DFT results

According to WC, the (100) surface of Zr2Al3 (space group Fdd2) (11.9 Å film) has a density of states within about 0.2 eV of the Fermi level of 0.688 states/eV per atom. At the vdW-DF-cx level, δ′-dititanium nitride shows a density of states within about 0.2 eV of the Fermi level of 0.427 states/eV per atom. According to DFT-r2SCAN, α-diplatinum silicide (uniaxial strain ε = -1% along [110]) has a density of states within about 0.2 eV of the Fermi level of 0.229 states/eV per atom, a mean Fermi velocity of 11.50 10⁵ m/s, an energy relative to the unstrained cell of 1.865 meV/atom and a uniaxial stress, positive in tension of -3.917 GPa. According to DFT-HSE06, Pd4NiCuGa2 (space group P4/mmm, no. 123) has a density of states within about 0.2 eV of the Fermi level of 0.300 states/eV per atom. At the DFT-r2SCAN level, FeIr7 (space group Fm-3m, no. 225) (pressure: 5 GPa) (remark: not the ground state; doubtful) shows a density of states within about 0.2 eV of the Fermi level of 0.694 states/eV per atom. At the vdW-DF3-opt2 level, Rh3Sn (space group Pm-3m, no. 221) shows a density of states within about 0.2 eV of the Fermi level of 1.072 states/eV per atom and a mean Fermi velocity of 3.185 10⁵ m/s. At the PBEsol+SOC level, BaZnSi (space group P63/mmc, no. 194) shows a density of states within about 0.2 eV of the Fermi level of 0.344 states/eV per atom. At the r2SCAN+rVV10 level, a (100)-oriented surface of TaNi4Ga (space group C2/m, no. 12) (slab thickness = 8.5 Å) shows a density of states within about 0.2 eV of the Fermi level of 0.619 states/eV per atom. At the HSEsol level, Ca2AuAg (space group Fm-3m) shows a density of states within about 0.2 eV of the Fermi level of 0.672 states/eV per atom and a mean Fermi velocity of 6.889 10⁵ m/s. At the DFT-PBEsol level, TiRu2MoN4 (space group P3m1) shows a density of states within about 0.2 eV of the Fermi level of 0.733 states/eV per atom. According to DFT-PBEsol, ZrInAl2 (space group I-4m2, no. 119) has a density of states within about 0.2 eV of the Fermi level of 0.328 states/eV per atom, a mean Fermi velocity of 6.273 10⁵ m/s, a shear modulus (Hill average) of 75.82 GPa, a Young's modulus (Hill average) of 182.1 GPa, an elastic constant C11 of 177.9 GPa and an elastic constant C12 of 86.29 GPa. At the AM05 level, Sn7Ge (space group I-42m, no. 121) shows a density of states within about 0.2 eV of the Fermi level of 0.515 states/eV per atom. At the DFT-PBEsol level, SrTiSb (space group I4/mmm) shows a density of states within about 0.2 eV of the Fermi level of 1.044 states/eV per atom, a shear modulus (Hill average) of 28.07 GPa, a Young's modulus (Hill average) of 69.06 GPa, an elastic constant C11 of 89.03 GPa, an elastic constant C12 of 37.31 GPa and an elastic constant C13 of 30.30 GPa. At the DFT-r2SCAN level, WMoPt4 (space group P4/mmm, no. 123) shows a density of states within about 0.2 eV of the Fermi level of 0.665 states/eV per atom. At the HISS level, Mg2ZrIn (space group P4/mmm, no. 123) shows a density of states within about 0.2 eV of the Fermi level of 0.458 states/eV per atom. At the DFT-PBEsol level, a (010)-oriented surface of Ca3Zn2Si4 (space group C2/m, no. 12) (slab thickness = 8.2 Å) shows a density of states within about 0.2 eV of the Fermi level of 0.392 states/eV per atom. At the rSCAN level, HfAgGa2 (space group P4/mmm, no. 123) shows a density of states within about 0.2 eV of the Fermi level of 0.301 states/eV per atom and a mean Fermi velocity of 7.597 10⁵ m/s. According to DFT-r2SCAN, a (110)-oriented surface of Heusler HfNi2Al (slab thickness = 4.3 Å) has a density of states within about 0.2 eV of the Fermi level of 0.895 states/eV per atom. According to optB88-vdW, In2S2Te (space group Immm, no. 71) has a density of states within about 0.2 eV of the Fermi level of 0.390 states/eV per atom. At the vdW-DF-C09 level, Rh4NiAl5 (space group P4/mmm, no. 123) shows a density of states within about 0.2 eV of the Fermi level of 0.372 states/eV per atom. According to r2SCAN+SOC, fluorite-type AuIn2 (-0.5% equibiaxial strain in (110)) has a density of states within about 0.2 eV of the Fermi level of 0.325 states/eV per atom, a mean Fermi velocity of 11.51 10⁵ m/s, an energy relative to the unstrained cell of 0.025 meV/atom and a mean in-plane stress, positive in tension of -0.258 GPa. According to DFT-HSE06, Mo3PtGeSi3 (space group P4mm, no. 99) (same cell size and shape as Ru3PtGeSi3) has a density of states within about 0.2 eV of the Fermi level of 0.478 states/eV per atom. According to DFT-PBEsol, YScCu (space group I4mm, no. 107) (same cell size and shape as YScAg) has a density of states within about 0.2 eV of the Fermi level of 1.408 states/eV per atom, a mean Fermi velocity of 1.713 10⁵ m/s, a spin polarisation near the Fermi level of 5.38 %, a largest spin moment on one atom of 0.069 μB, a Drude plasma energy (mean over directions) of 2.663 eV and a Drude plasma energy (in the basal plane) of 2.990 eV. According to DFT (LDA), C15 TaV2 has a density of states within about 0.2 eV of the Fermi level of 1.444 states/eV per atom, a shear modulus (Hill average) of 40.28 GPa, a Young's modulus (Hill average) of 114.0 GPa, an elastic constant C11 of 288.4 GPa, an elastic constant C12 of 192.8 GPa and an elastic constant C44 of 35.93 GPa. In experiments on TaV2 (Fd-3m), the shear modulus is 47.8 GPa (10 K, resonant ultrasound spectroscopy). In experiments on TaV2 (alloy, Im-3m), the Young's modulus is 143.8 GPa (295 K, resonant ultrasound spectroscopy).